* BaHfV2O8 (barium hafnium vanadium oxide) in No. 164: DFT (r2SCAN) C11 138 GPa, C12 69.3 GPa, C13 37.6 GPa, C33 98.6 GPa, C44 28.5 GPa, C14 11.4 GPa
* Nb5Si3 on Si(111), with segregated H: DFT (r2SCAN) interfacial energy per unit area (γ_int) 1.19 J/m2
* Ba2In4Sn3Ge (barium indium tin germanide) in No. 115: hybrid DFT (HSE06) computed band gap 0.00 eV
* Sb2Se2S in No. 160: GW (G₀W₀@r²SCAN) computed Eg^dir 0.66 eV, quasiparticle renormalization factor Z at the VBM 0.75, spectral weight of the quasiparticle peak at the CBM 0.77, computed Eg (with SOC) 0.54 eV, computed lowest direct bandgap including spin-orbit interaction 0.54 eV [observed: Sb2Se2S (alloy, Pnma): band gap 1.25 eV (nanostructure, optical absorption)]